Compound, Space group, System, Method, Remark, Formation energy [eV per atom], experiment
tetragonal In2GaAlAs4, "I-4, tetragonal", -, HSE06, -, -0.43, -
monoclinic TiPtSSe3, "Pm, monoclinic", -, r2SCAN+D3(BJ), -, -0.88, -
Ti2GaC0.25N0.75, "P63/mmc, hexagonal", random substitutional alloy, r2SCAN, -, -1.22, -
W2TiMoSe8, Pmm2, -, r2SCAN+rVV10, -, -0.75, -
orthorhombic GdSi, "Pnma, orthorhombic", -, revPBE+D3, -, -0.93, -
triclinic Be7ZnSi8As4P12, "P1, triclinic", -, HSE06, -, -0.40, -
La2OSeF2, R-3m, -, r2SCAN, -, -3.76, -
BaInF5, P212121, -, r2SCAN, -, -3.42, -
tetragonal Ti2MnFeIr2Al2, "P-4m2, tetragonal", -, SCAN+rVV10, doubtful: it includes the strain energy of another functional's geometry, -0.91, -
orthorhombic Al2Ga2P2AsSb, "Pmm2, orthorhombic", -, LAK, -, -0.48, -
orthorhombic ZnPbP14, "Pnma, orthorhombic", -, r2SCAN, -, -0.11, -
tetragonal ordered Hf0.5Ti0.5O2, "I41md, tetragonal", -, r2SCAN, -, -3.51, "HfTiO4 (orthorhombic alpha-PbO2 type, disordered, Pbcn): formation enthalpy -2034 kJ/mol, or -3.513 eV/atom (powder, 298 K, oxide-melt solution calorimetry with tabulated oxide enthalpies)"
hexagonal Ti2PBi, "P63/mmc, hexagonal", -, r2SCAN, -, -0.86, -
GdPoI, Pmmn, -, r2SCAN+rVV10, -, -1.43, -
tetragonal ordered In0.2Al0.8N, "I-4, tetragonal", -, r2SCAN, -, -1.29, -
monoclinic Nb4Co3PtGe4, "Pm, monoclinic", -, r2SCAN, -, -0.48, -